DFT results

C5H5F5O2Zn in P-1 was studied in HSE06 hybrid DFT, where its calculated minimum direct band gap equals 4.41 eV and its calculated E_gap with SO coupling equals 4.41 eV. Within HSE06 hybrid DFT, K6SI2Cl2 in C2/m is found to have a calculated minimum direct band gap of 2.98 eV, a calculated E_gap with SO coupling of 2.97 eV and a calculated minimum direct band gap with spin-orbit coupling of 2.97 eV. B8 BaO was studied in HSE06 hybrid DFT, where its calculated minimum direct band gap equals 3.84 eV and its calculated E_gap with SO coupling equals 3.80 eV. In experiments on BaO (Fm-3m), the band gap is 3.95 eV. In experiments on BaO (NaCl type, Fm-3m), the smallest direct gap is 3.98 eV (single crystal, 2 K, direct gap at X point). Within PBE0, wurtzite-stannite MgCu2SiS4 is found to have a calculated minimum direct band gap of 3.76 eV. In the lab, it shows a band gap of 3.2 eV (powder, UV/Vis/NIR diffuse reflectance). Within vdW-DF-cx, perovskite CoKF3 is found to have a calculated minimum direct band gap of 0.51 eV. ZnSiAsP in I2_12_12_1 was studied in r2SCANh, where its calculated minimum direct band gap equals 1.95 eV, its calculated E_gap with SO coupling equals 1.85 eV, its D_calc equals 4.12 g/cm^3 and its ΔE vs. competing phases equals 8 meV per atom. Within HSE06 hybrid DFT, AcCs3F7 in Cm is found to have a calculated minimum direct band gap of 1.68 eV and a calculated E_gap with SO coupling of 1.54 eV. ScCdBaF7 in Cmcm was studied in HSE06 hybrid DFT, where its calculated minimum direct band gap equals 7.24 eV and its calculated E_gap with SO coupling equals 7.16 eV. ReMgYb2O6 in P2_1/c was studied in HSE06 hybrid DFT, where its calculated minimum direct band gap equals 1.29 eV. Within r2SCAN+rVV10, ZnK3Br5 in I4/mcm is found to have a calculated minimum direct band gap of 4.24 eV. Ho2BaTe4 in Pnma was studied in HSE06 hybrid DFT (remark: 4f levels left out), where its calculated minimum direct band gap equals 1.34 eV, its calculated E_gap with SO coupling equals 1.11 eV and its calculated minimum direct band gap with spin-orbit coupling equals 1.11 eV. YbZrP2O8 in C2 was studied in HSE06 hybrid DFT, where its calculated minimum direct band gap equals 0.48 eV.